Computed values

With PBEsol+DMFT, we obtain for La2Pd2PBiO2 [P4mm] a Sommerfeld coefficient of 7.992 mJ/(mol K²).
Calculations on the Sc-Ni-Ir compound ScNi2Ir [P4/mmm] with r²SCAN yield a formation energy relative to the convex hull of 84 meV/atom, a cohesive energy (E_coh) of 5.59 eV per atom, a DOS at the Fermi level of 0.72 per eV per atom, a γ_band of 6.76 mJ/(mol K²), a density of 10.98 g/cc and a formation energy E_f calculated with spin–orbit coupling (SOC) of -0.471 eV per atom.
With r2SCAN, harmonic, we obtain for niobium nitride (Nb4N5) [I4/m] a high-to-low edge ratio of the lowest-lying vibrational band gap at the r2SCAN level (1 if no gap opens) of 1.19, a zero-point energy (ZPE) calculated with r2SCAN of 69.9 meV/atom and a vibrational entropy S_vib at 298 K (r2SCAN) of 160.2 J/(mol K).
With r²SCAN, we obtain for the V-Ir-Pd compound VIrPd2 [Amm2] a formation energy relative to the convex hull of 91 meV/atom, a cohesive energy (E_coh) of 5.28 eV per atom, a DOS at the Fermi level of 0.73 per eV per atom, a γ_band of 6.88 mJ/(mol K²), a density of 13.4 g/cc and a formation energy E_f calculated with spin–orbit coupling (SOC) of -0.280 eV per atom.
With r²SCAN, we obtain for the Eu-Ni-In compound EuNi5In [R-3m] a formation energy relative to the convex hull of 8 meV/atom, a cohesive energy (E_coh) of 4.16 eV per atom, a DOS at the Fermi level of 1.04 per eV per atom, a γ_band of 17.22 mJ/(mol K²) and a density of 9.18 g/cc.
Calculations on the Mg-Co-Zn compound Mg2CoZn3 [R-3m] with PBEsol+DMFT yield a Sommerfeld coefficient of 10.032 mJ/(mol K²).
Calculations on RhPd [I41/amd] (+3% uniaxial strain along [001], other dimensions held) with PBEsol+DMFT yield a Sommerfeld coefficient of 11.692 mJ/(mol K²).
Calculations on BaCoP2O8 [R-3] with r2SCAN+U yield a phonon entropy at 50 K of 16 J/(mol K), a phonon entropy at 100 K of 52 J/(mol K), a phonon entropy at 200 K of 130 J/(mol K), a phonon entropy at 298 K of 199 J/(mol K), a phonon entropy at 600 K of 361 J/(mol K) and a phonon entropy at 1000 K of 502 J/(mol K).
Calculations on MgCa2SbAs [Cmc21] with PBEsol yield a lowest zone-center optical phonon frequency (negative if imaginary) of 68.09 1/cm, a mean linear thermal expansivity at 300 K of 16.56 ppm/K, a thermodynamic Grüneisen parameter γ_th at 300 K of 1.385, a molar heat capacity at constant pressure and 300 K of 120.65 J/(mol K) and a S(298.15 K) of 178.75 J/(mol K).
Calculations on the (100) face of La-Rh-Ni-Ga compound LaRhNiGa2 [P4/nmm] (4.3-Å-thick slab) with PBEsol+DMFT yield a Sommerfeld coefficient of 4.480 mJ/(mol K²).
Calculations on AgIn2PSe2 [I-4m2] with first-order quasi-harmonic phonons in HSE06 (with r2SCAN's k-mesh correction) yield a HSE06 direction-averaged linear CTE at 300 K of 5.8 ppm/K, a linear expansion coefficient α averaged over 300–1000 K with the HSE06 hybrid functional of 6.3 ppm/K, a mode-averaged Gruneisen parameter ⟨γ⟩ from HSE06 at T = 300 K of 0.66, a (∂P/∂T)_V at 300 K (HSE06) of 0.94 MPa/K, a Reuss bound on the bulk modulus at 300 K calculated with the HSE06 hybrid functional of 52.8 GPa and an isobaric molar heat capacity at 300 K using the HSE06 hybrid functional of 141.6 J/(mol K).
With PBEsol+DMFT, we obtain for CaF2-type iron disilicide (FeSi2) a Sommerfeld coefficient of 9.453 mJ/(mol K²).
Calculations on Fe3InSnPb [Amm2] with PBEsol+DMFT yield a Sommerfeld coefficient of 215.40 mJ/(mol K²).
Calculations on Co6MgAsP3 [Amm2] with r²SCAN yield a formation energy relative to the convex hull of 49 meV/atom, a cohesive energy (E_coh) of 4.37 eV per atom, a DOS at the Fermi level of 0.40 per eV per atom, a γ_band of 10.4 mJ/(mol K²) and a density of 7.14 g/cc.
Calculations on Mg8CuZn2 [C2/m] with r²SCAN yield a formation energy relative to the convex hull of 53 meV/atom, a cohesive energy (E_coh) of 1.89 eV per atom, a DOS at the Fermi level of 0.29 per eV per atom, a γ_band of 7.6 mJ/(mol K²) and a density of 3.02 g/cc.
With r²SCAN, we obtain for barium nickel arsenide (BaNi3As2) [C2/m] a formation energy relative to the convex hull of 53 meV/atom, a cohesive energy (E_coh) of 4.21 eV per atom, a DOS at the Fermi level of 0.79 per eV per atom, a γ_band of 11.22 mJ/(mol K²) and a density of 7.14 g/cc.
Calculations on rubidium lithium gallium fluoride (Rb2LiGaF6) [Fm-3m] (element: Li) with r2SCAN, harmonic yield a high-to-low edge ratio of the lowest-lying vibrational band gap at the r2SCAN level (1 if no gap opens) of 1.05, a zero-point energy (ZPE) calculated with r2SCAN of 43.6 meV/atom, a vibrational entropy S_vib at 298 K (r2SCAN) of 276 J/(mol K), a r2SCAN Li-projected mean phonon frequency ⟨ω⟩ of 218 1/cm, a ⟨F⟩_Li (r²SCAN) of 23 N/m and a one-dimensional root-mean-square displacement of lithium at 0 K from r2SCAN of 0.1176 angstrom.
Calculations on silver bromide (Ag2Br13) [P-1] with r2SCAN+rVV10 yield a cohesive energy (E_coh) of 1.79 eV per atom, a DOS at the Fermi level of 0.32 per eV per atom, a γ_band of 11.4 mJ/(mol K²) and a density of 4.75 g/cc.
Calculations on L12 Pd3La [Pm-3m] with r²SCAN yield a C_V,m at 50 K of 48.8 J/(mol K), a C_V,m at 100 K of 81.2 J/(mol K), a C_V,m at 200 K of 94.8 J/(mol K), a C_V,m at 298 K of 97.6 J/(mol K), a C_V,m at 600 K of 99.2 J/(mol K) and a C_V,m at 1000 K of 99.6 J/(mol K).
Calculations on HfSeH2 [R3m] with PBEsol yield a lowest zone-center optical phonon frequency (negative if imaginary) of 171.2 1/cm, a mean linear thermal expansivity at 300 K of 6.882 ppm/K, an in-plane (⊥ c) coefficient of linear thermal expansion at 300 K of 6.538 ppm/K, an α_c at 300 K of 7.571 ppm/K, a thermodynamic Grüneisen parameter γ_th at 300 K of 1.179 and a molar heat capacity at constant pressure and 300 K of 57.64 J/(mol K).
Calculations on the (100) face of TiWSiGe3 [C2] (4.2-Å-thick slab) with PBEsol+DMFT yield a Sommerfeld coefficient of 8.298 mJ/(mol K²).
With PBEsol+DMFT, we obtain for the Ti-Au-Ag compound TiAuAg [I4mm] (in the ScAuAg lattice) a Sommerfeld coefficient of 10.635 mJ/(mol K²).
Calculations on rhodium silicide (RhSi2) [Cmce] with r²SCAN yield a formation energy relative to the convex hull of 80 meV/atom, a cohesive energy (E_coh) of 5.42 eV per atom, a DOS at the Fermi level of 0.19 per eV per atom, a γ_band of 1.32 mJ/(mol K²) and a density of 6.10 g/cc.
Calculations on sodium neodymium protactinium telluride (Na3Nd2PaTe6) [C2/m] with r2SCAN+rVV10 yield a formation energy relative to the convex hull of 15 meV/atom, a DOS at the Fermi level of 0.51 per eV per atom, a γ_band of 14.5 mJ/(mol K²), a density of 5.79 g/cc, a net magnetisation without the 4f contribution of 1.77 μB per formula unit and a formation energy E_f calculated with spin–orbit coupling (SOC) of -1.372 eV per atom.
With r2SCAN+rVV10, we obtain for amorphous Si24.8K12.2Mg3.7O59.3 (remark: a learned potential made the glass; the cells have voids) a vibrational entropy S_vib at 300 K of 2.21 k_B per atom and a zero-point energy (ZPE) of 89.2 meV/atom.
With r2SCAN+rVV10, we obtain for silver bismuth oxide (AgBiO2) [P21/m] a C_V,m at 50 K of 29.2 J/(mol K), a C_V,m at 100 K of 50.8 J/(mol K), a C_V,m at 200 K of 74.8 J/(mol K), a C_V,m at 298 K of 85.6 J/(mol K), a C_V,m at 600 K of 95.6 J/(mol K) and a C_V,m at 1000 K of 98.4 J/(mol K).
With r²SCAN, we obtain for lanthanum copper silicide (La2CuSi) [Amm2] a formation energy relative to the convex hull of 38 meV/atom, a cohesive energy (E_coh) of 4.61 eV per atom, a DOS at the Fermi level of 0.67 per eV per atom, a γ_band of 6.32 mJ/(mol K²) and a density of 5.95 g/cc.
With harmonic phonons (r2SCAN, with PBEsol+U's Born charges), we obtain for potassium lithium iridium oxide (K3LiIrO4) [C2/c] a high-to-low edge ratio of the lowest-lying vibrational band gap at the r2SCAN level (1 if no gap opens) of 1.15, a zero-point energy (ZPE) calculated with r2SCAN of 53.0 meV/atom, a vibrational entropy S_vib at 298 K (r2SCAN) of 241.2 J/(mol K) and a C_v (r2SCAN, harmonic, T = 298 K) of 184.5 J/(mol K).
With r²SCAN, we obtain for magnesium tetraphosphide (MgP4) [P21/c] a C_V,m at 50 K of 15.5 J/(mol K), a C_V,m at 100 K of 46.5 J/(mol K), a C_V,m at 200 K of 87.5 J/(mol K), a C_V,m at 298 K of 104.5 J/(mol K), a C_V,m at 600 K of 119.0 J/(mol K) and a C_V,m at 1000 K of 122.5 J/(mol K).
With PET-OMAD-S (machine-learned potential), we obtain for Cu3Sn [Pm-3m] a mean linear thermal expansivity at 300 K of 23.98 ppm/K, a thermodynamic Grüneisen parameter γ_th at 300 K of 2.808, a molar heat capacity at constant pressure and 300 K of 102.20 J/(mol K) and a S(298.15 K) of 158.32 J/(mol K). When Cu3Sn (Cmcm) is measured, the linear thermal expansion coefficient is 19 10⁻⁶/K (polycrystal, 293 K, push-rod dilatometry). When Cu3Sn (phase not stated) is measured, the heat capacity is 101 J/(mol K) (298 K).
Calculations on LaYGa [P4/nmm] with r²SCAN yield a formation energy relative to the convex hull of 50 meV/atom, a cohesive energy (E_coh) of 4.11 eV per atom, a DOS at the Fermi level of 0.66 per eV per atom, a γ_band of 4.68 mJ/(mol K²) and a density of 5.56 g/cc.
Calculations on Pt3Al with 12 of 24 Pt atoms replaced by Au with r²SCAN (remark: it fails the test of stability) yield a relative volume of formation of -3.49 %, a heat of formation (ΔH_form) of -0.5169 eV/atom and a ΔE vs. competing phases of 0.1021 eV/atom.